Calculated properties

Q: What does r²SCAN+rVV10 give for Sn3NpLi2Se6 in #12?
A: The total magnetic moment per atom is 0.00 μ_B/atom.

Q: What does r²SCAN+rVV10 with HSE06 band edges give for N replacing Se (N_Se) in ScPSe3S in #2 (2i site at (0.12, 0.54, 0.79), under the growth conditions most favorable for the defect)?
A: The defect formation energy at mid-gap is 1.58 eV.

Task: estimate the PET-MAD-S 1.6+D3(BJ) (machine-learned potential) result for carbon dioxide (CO2) in #136 (at p = 2 GPa) (remark: without LO-TO splitting).
Answer: highest-frequency Γ mode without LO–TO splitting 2293 cm⁻¹
Measurements on CO2 (alpha-CO2 (cubic), Pa-3) find a highest zone-centre phonon of 2344 cm⁻¹ (film, 65 K, infrared transmission spectroscopy).

Task: estimate the DFT (r2SCAN) result for SnRhPd2 in #123.
Answer: real dielectric function ε1(633 nm) -3.2 and imaginary part of the dielectric constant at a wavelength of 633 nm 27